First-principles data

| crystal | symmetry | case | lab value | functional | result |
|---|---|---|---|---|---|
| PbFeNpO6 | P-31c | - | - | r²SCAN+U | volume 14.8 Å³/atom |
| tellurium trioxide | R$\bar{3}$c, No. 167 | +1.6% (10$\bar{1}$0) biaxial strain, out-of-plane dimension fixed | unstrained TeO3 (R-3c): band gap = 3.1 eV (reanalysis of a published diffuse reflectance spectrum) | r²SCAN | calculated band gap 1.69 eV |
| CsLiPuSe$_{3}$ | Cmcm, No. 63 | - | - | r²SCAN+rVV10 | electron mass (along c) 2.9 m_e; electron mass (along a) 8.1 m_e |
| Sr2Ni2O5 | Pbam | - | - | r²SCAN+U | largest atomic moment 1.18 μB; magnetisation 0.21 T; size of the spin polarisation at Fermi level 99 %; lead of parallel spins over the best other order 40 meV per magnetic atom |
| Y2Ir3PtSi4 | P-4m2 | - | - | r²SCAN | electrons per atom (filled shells, Y 4d) 2.1; band centre from the Fermi level (filled shells, Y 4d) -2.98 eV; electrons per atom (filled shells, Ir 5d) 8.1; band centre from the Fermi level (filled shells, Ir 5d) -3.55 eV; electrons per atom (filled shells, Pt 5d) 8.9; band centre from the Fermi level (filled shells, Pt 5d) -4.69 eV |
| indium disilicate | C2/m, No. 12 | at a pressure of 3 GPa | In2Si2O7 (C2/m) at ambient pressure: volume = 11.89 Å³/atom (300 K, diffraction) | HSE | volume 11.8 Å³/atom |
| CsBa$_{2}$Bi$_{2}$O$_{7}$ | I4/mmm, No. 139 | - | - | r²SCAN | volume 17.5 Å³/atom |
| Cs2RbGa9 | I-4m2 | - | - | r²SCAN + spin-orbit coupling | valence spin splitting 30 meV; conduction spin splitting 2 meV |